fcc Ag: calculated and measured properties

### C44
| source | value | notes |
|---|---|---|
| CHGNet 0.3.0 (machine-learned potential) | 23.42 GPa | calculated |
| GFN1-xTB (tight binding) | 30.2 GPa | calculated |
| PW91 | 40.63 GPa | calculated |
| rSCAN | 47.14 GPa | calculated |
| r²SCAN+D4 | 48.5 GPa | calculated |
| DFT-PBE | 41.99 GPa | calculated |
| PET-MAD-S 1.6 (machine-learned potential) | 43.4 GPa | calculated |
| DFT-r2SCAN | 45.56 GPa | calculated |
| DFT (LDA) | 59.01 GPa | calculated |
| BLYP | 24.8 GPa | calculated |
| r²SCAN+D3 | 51 GPa | calculated |
| revTPSS | 60.8 GPa | calculated |
| PBE+rVV10L | 47.28 GPa | calculated |
| revPBE+D3 | 60.6 GPa | calculated |
| expt. | 46.1 GPa | - |
| expt. | 46 GPa | single crystal, 300 K |

### Lattice thermal conductivity at 300 K
| source | value | notes |
|---|---|---|
| DFT-r2SCAN | 4.3 W/(m K) | calculated |
| expt. | 4.29 W/(cm K), or 429 W/(m K) | thermal conductivity, fcc, 298 K |
| expt. | 418 W/(m K) | thermal conductivity, fcc, 273 K |

### Heat capacity at 300 K
| source | value | notes |
|---|---|---|
| DFT-r2SCAN | 25.8 J/(K mol Ag) | calculated |
| DFT (LDA) | 25.16 J/(K mol Ag) | calculated |
| DFT-PBE | 25.74 J/(K mol Ag) | calculated |
| DFT-PBEsol | 25.32 J/(K mol Ag) | calculated |
| PET-OMAD-S (machine-learned potential) | 25.12 J/(K mol Ag) | calculated |
| expt. | 25.2 J/(mol K) | heat capacity, fcc, 293 K |
| expt. | 25.4 J/(mol K) | heat capacity, 298.15 K, evaluated compilation |
| expt. | 25.351 J/(mol K) | heat capacity, fcc, 298 K |

### Electron-phonon coupling
| source | value | notes |
|---|---|---|
| DFT-r2SCAN | 0.14 | calculated |
| DFT-PBEsol | 0.122 | calculated |
| expt. | 0.11 | tunnelling |
| expt. | 0.13 | recommended thermodynamic lambda |

### Cohesive energy
| source | value | notes |
|---|---|---|
| r²SCAN+rVV10 | 3.17 eV/atom | calculated |
| DFT-r2SCAN | 2.87 eV/atom | calculated |
| DFT-PBE | 2.52 eV/atom | calculated |
| expt. | 3 eV per atom | heat of atomization |

### Young's modulus
| source | value | notes |
|---|---|---|
| SevenNet-0 (machine-learned potential) | 44.67 GPa | calculated |
| HSEsol | 88.7 GPa | calculated |
| vdW-DF2 | 42.6 GPa | calculated |
| SCAN | 86.18 GPa | calculated |
| DFT (LDA) | 105.3 GPa | calculated |
| WC | 93.03 GPa | calculated |
| r²SCAN+D3 | 90.4 GPa | calculated |
| rVV10 | 72.63 GPa | calculated |
| DFT-HSE06 | 71.2 GPa | calculated |
| rev-vdW-DF2 | 82.01 GPa | calculated |
| LAK | 70.83 GPa | calculated |
| DFT-r2SCAN | 81.58 GPa | calculated |
| DFT-PBE | 75.06 GPa | calculated |
| DFT-PBEsol | 95.97 GPa | calculated |
| expt. | 83 GPa | polycrystal, annealed, commercial purity |